First-principles data

| formula | space group | case | observed | functional | remark | result |
|---|---|---|---|---|---|---|
| monoclinic K2AuCoO4 | #6 | point defect Mn_Co, 1/4 substitution | - | SOGGA11 | - | total magnetization of the cell 10 μ_B; largest atomic spin magnetic moment 3.486 μ_B |
| InTaO4 | I41md | - | InTaO4 (P2/c): highest zone-centre phonon = 829 cm⁻¹ (powder, Raman scattering) | r2SCAN | without LO-TO splitting | top zone-centre optical mode 835 cm⁻¹ |
| monoclinic silver cyanate (AgOCN) | #11 | - | - | rev-vdW-DF2 | - | computed band-gap energy 3.06 eV |
| trigonal Mg6Ag2Zn | #164 | - | - | r2SCAN | - | volume 19.1 A^3/atom |
| tetragonal La2PdAl10 | #139 | - | - | r2SCAN | metallic, and in good metals electrons carry most of the heat | Pugh's ratio B/G 1.70; longitudinal acoustic velocity 5.92 km s⁻¹; sound velocity vT (shear mode) 3.40 km s⁻¹; Debye sound velocity vD 3.78 km s⁻¹; θD 413 K; minimum lattice contribution to the thermal conductivity 0.95 W/m·K |
| monoclinic Sc2Mg3Zn3 | #6 | - | - | r2SCAN | - | unscreened Drude plasma energy 4.19 eV; smallest principal value of unscreened ħω_p 3.11 eV; ħω of the lowest plasmon 12.77 eV; −ε′/ε″ (633 nm) 0.34; solar absorptance at zero transmittance 37 %; visible light transmittance of a 10 nm film 28 % |
| Mg14ZnCoO16 | Pmmm | - | - | r²SCAN+U | - | hydrostatic pressure coefficient of the energy gap -8.6 meV/GPa; computed volumetric deformation potential of the energy gap 1.46 eV; d ln μ/d ln V of the magnetic moment μ 0.03; inverse volume compressibility 170 GPa |
| monoclinic Sr2PdSi2 | #12 | - | - | r2SCAN | - | electron occupation of the 4d subshell per palladium atom 9.5; Pd 4d-band center vs. EF (occupied states) -3.22 eV; electron occupation of the 3p subshell per silicon atom 3.5; Si 3p-band center vs. EF (occupied states) -2.18 eV |